Simulation summary

[HSE06 with spin-orbit coupling] monoclinic Bi3La2Te3I9 (space group No. 8): Eg (HSE06+SOC) = 0.85 eV, valence-band-edge spin splitting calculated with HSE06 = 166 meV, linear spin-splitting coefficient at the valence band maximum (HSE06) = 1.47 eV Å, Rashba contribution to the spin texture at the valence band edge (HSE06) = 49 %, fraction of the valence-band-edge spin texture along a single axis (HSE06) = 100 %, overall single-axis fraction of the VBM spin texture (HSE06) = 100 %
[HSE06 with spin-orbit coupling] orthorhombic SnCs2GeI6 (space group No. 38): Eg (HSE06+SOC) = 0.39 eV, valence-band-edge spin splitting calculated with HSE06 = 5 meV, αR (VBM, HSE06) = 0.59 eV Å, fraction of the valence-band-edge spin texture along a single axis (HSE06) = 76 %, overall single-axis fraction of the VBM spin texture (HSE06) = 76 %, HSE06 spin splitting at the conduction band minimum = 61 meV; vs lab value: SnCs2GeI6 (alloy, R3m): band gap = 1.5 eV (film, optical absorption)
[HSE06 with spin-orbit coupling] defect chalcopyrite CdGa2Te4 (space group I-4): Eg (HSE06+SOC) = 1.73 eV, HSE06 valence-band split-off gap Δso = 0.943 eV, valence-band-edge spin splitting calculated with HSE06 = 0.000 meV, αR (VBM, HSE06) = 0.11 eV Å, HSE06 spin splitting at the conduction band minimum = 3 meV, CBM Rashba splitting coefficient calculated with HSE06 = 0.17 eV Å